Computed values

Re3HSe4 in P-1, element: Re; r2SCAN; average Re 4f7/2 screening shift: 0.45 eV
Cu3KRb2P2 in #166; HSE06; calculated smallest direct gap: 2.12 eV; calculated E_gap with SO coupling: 2.12 eV
Ac2AgSbO6 in C2/m; r2SCAN; bandgap (r2SCAN, SOC not included): 1.75 eV
GeMoTe6 in #12; r2SCAN+rVV10; resistivity × MFP, worst axis: 110 ×10⁻¹⁶ Ω m²; transport spin polarisation: -8 %
Sr2PtO8H8 in #14; r2SCAN; rms displacement of Sr along the a axis at 298 K: 0.094 Å; root-mean-square displacement of strontium atoms along b at 298 K: 0.096 Å; root-mean-square displacement of strontium along the c axis at 298 K: 0.090 Å; rms displacement of Pt along the a axis at 298 K: 0.075 Å; root-mean-square displacement of platinum atoms along b at 298 K: 0.074 Å; root-mean-square displacement of platinum along the c axis at 298 K: 0.075 Å
AuRhMg2 in #123, (110) surface, thickness t = 13.7 Å; HSE06 (remark: doubtful: it includes the strain energy of another functional's geometry); γ_surf: 1.26 J/m^2
Al6Ag12Mg in #148; r2SCAN; Drude plasma frequency: 5.49 eV; root-mean-square Fermi velocity: 8.94 ×10⁵ m/s; ρλ: 15.3 ×10⁻¹⁶ Ω m²; minimum plasma frequency: 5.24 eV; largest principal value of ω_p: 5.96 eV; ρλ product along the best axis: 13.0 ×10⁻¹⁶ Ω m²
Sn2Fe3S2 in #166; r2SCAN; ε″ (interband, 0.5 eV): 9.2; ε″ (interband, 0.75 eV): 12; ε″ (interband, 1 eV): 21; ε″ (interband, 1.25 eV): 22; ε″ (interband, 1.5 eV): 19; ε″ (interband, 2 eV): 19
(C2H10N2)Br2 in C2/m; r2SCAN+rVV10 shifted to the HSE06 gap; n(0): 1.68; high-frequency relative permittivity: 2.83; n(589 nm): 1.71; optical birefringence (λ → ∞): 0.038; double refraction for 589 nm light: 0.042; Abbe value: 42
TlNaS in P4/nmm; PET-OMAD-S+D3(BJ) (machine-learned potential); lowest q = 0 optical phonon frequency ν_opt (minus sign if imaginary): 48.64 1/cm
SrIrIn3 in Pnma; r2SCAN; n(Ir 5d) per atom summed over filled states: 8.2; iridium 5d band centre (filled states only, Fermi level at zero): -2.33 eV; n(In 5s) per atom summed over filled states: 1.2; indium 5s band centre (filled states only, Fermi level at zero): -5.55 eV; n(In 5p) per atom summed over filled states: 2.2; indium 5p band centre (filled states only, Fermi level at zero): -2.83 eV
KSbS in #11; MACE-MPA-0 (machine-learned potential); ΔH_f: -0.65 eV atom⁻¹
AuCu2F8 in #12; r2SCAN+rVV10; magnetic moment: 0.09 Bohr magnetons per atom
cerussite (PbCO3) in Pnma; HSE06; calculated E_gap: 4.51 eV [expt.: band gap = 4.4 eV]
SrAl2Se4 in Cccm; r2SCAN+rVV10; ΔH_f: -1.47 eV atom⁻¹
Ag2CsF6 in #148; r2SCAN shifted to the HSE06 gap; calculated E_onset − E_g: 0.01 eV; photon energy hν at the 10 per micron onset of direct absorption: 1.29 eV; theoretical maximum power conversion efficiency of a 0.5 μm thick solar cell from direct absorption: 26.7 %
SnInAu2Sr in #44; PBEsol+D3; electronic DOS in a window of about ±0.2 eV centered on the Fermi energy: 0.465 states/eV per atom
Ho3PrS6 in #11, H interstitial, in the growth limit that most favours this defect; r2SCAN with HSE06 band edges; defect formation energy ΔH_D,q (q = +1, E_F = E_V): 0.17 eV; defect formation energy ΔH_D,q (q = -1, E_F = E_V): 3.05 eV
AlHf2Si2 in #71; r2SCAN; calculated E_gap: 0.00 eV
Cs2PoI6 in #225; r2SCAN+rVV10; ΔH_f: -1.01 eV atom⁻¹
PdRu5Ta6 in #71; r2SCAN; ε″ (interband, 0.5 eV): 106; ε″ (interband, 0.75 eV): 54; ε″ (interband, 1 eV): 28; ε″ (interband, 1.25 eV): 24; ε″ (interband, 1.5 eV): 21; ε″ (interband, 2 eV): 27
Si35B30C35 glass (at.%, 2.308 g/cm3); r2SCAN+rVV10 (remark: a learned potential made the glass; this method failed its lab check; its conductivities tend to be low); harmonic (Allen-Feldman) thermal conductivity at 100 K: 0.424 W/m·K; harmonic (Allen-Feldman) thermal conductivity at 150 K: 0.659 W/m·K; harmonic (Allen-Feldman) thermal conductivity at 200 K: 0.827 W/m·K; harmonic (Allen-Feldman) thermal conductivity at 250 K: 0.942 W/m·K; harmonic (Allen-Feldman) thermal conductivity at 400 K: 1.12 W/m·K; harmonic (Allen-Feldman) thermal conductivity at 500 K: 1.18 W/m·K
LaMg8Zn4 in I4/mmm; r2SCAN; ΔH_f: -0.17 eV atom⁻¹
LiBa2ReN4 in P21/m, at 300 K; r2SCAN; κ_L along a in a single 100 nm grain: 1.8 W/m·K; phonon thermal conductivity in the b direction inside one 100 nm grain: 3.0 W/m·K; c-axis κ_ph within one 100 nm crystallite: 1.7 W/m·K
InNi2Dy2 in #127; r2SCAN+rVV10; bulk modulus B: 94 GPa
In4PBiSb2 in #160; LDA; atomic volume: 32.1 A^3/atom
Fe2WSi in P4/mmm; r2SCAN; atomic volume: 12.3 A^3/atom
rutile SnO2 in P42/mnm; PBEsol; atomic volume: 12.2 A^3/atom [expt.: volume = 11.92 Å³/atom (diffraction)]
Sc7Pd2Se2 in Imm2; r2SCAN; bulk modulus B: 85 GPa
GaNi8Tl7Na8F48 in #149; HSE06 (remark: the magnetic order is undecided); maximum atomic magnetic moment μ_max: 1.76 Bohr magnetons; μ_0M_s: 0.00 T; E(lowest non-FM order) − E(FM): 0.0 meV per magnetic atom
Cs2U4Nb4O23 in Cm; r2SCAN; E_above_hull: 0.0 meV per atom; crystal binding energy relative to isolated atoms: 6.53 eV atom⁻¹; D_calc: 5.69 g cm⁻³; formation energy E_f calculated with spin–orbit coupling (SOC): -3.083 eV atom⁻¹
AgNb(PO4)2 in C2/m, electrons; r2SCAN + SOC; maximum PF/τ at room temperature: 12 ×10¹⁰ W/(m K² s); maximum PF/τ at 600 K: 23 ×10¹⁰ W/(m K² s); maximum PF/τ at 900 K: 29 ×10¹⁰ W/(m K² s)